Calculated properties

formula & symmetry & case & theory & result & observed \\
\hline
YSc2In2N5 & R3m & - & LAK & calculated E_g^dir 2.289 eV & - \\
monoclinic CaO2 (calcium peroxide) & C2/c & - & GW (G0W0@r2SCAN) & calculated E_g^dir 6.280 eV & - \\
trigonal ordered In0.5Al0.5S0.25Te0.75 & P3m1 & - & vdW-DF-cx & calculated E_g^dir 0.487 eV & - \\
Mg2Zn3Te5 & I-4m2 & +0.75% uniaxial strain along [110] & r2SCAN+D4 & calculated E_g^dir 2.076 eV & - \\
SnPt2S4Se2 & P3m1 & -0.75% biaxial strain in the (0001) plane & HSE06+D3 & calculated E_g^dir 1.797 eV; energy relative to the unstrained structure 1.576 meV/atom; average in-plane stress (σ_xx + σ_yy)/2 (tensile > 0) -1.493 GPa & - \\
monoclinic Ag2ZnSiS4 & Pc & biaxially strained by +1.5% in the (010) plane & HSE06 hybrid DFT & calculated E_g^dir 2.956 eV; energy relative to the unstrained structure 2.863 meV/atom; average in-plane stress (σ_xx + σ_yy)/2 (tensile > 0) 1.429 GPa & unstrained Ag2ZnSiS4 (Pc): optical gap 3.28 eV (at an unstated temperature, by diffuse reflectance spectroscopy) \\
rhombohedral Pb2CdSnSe4 & R-3m & - & B3LYP & calculated E_g^dir 1.054 eV & - \\
rhombohedral Li4BaSb2 & R-3m & - & WC & calculated E_g^dir 1.121 eV & - \\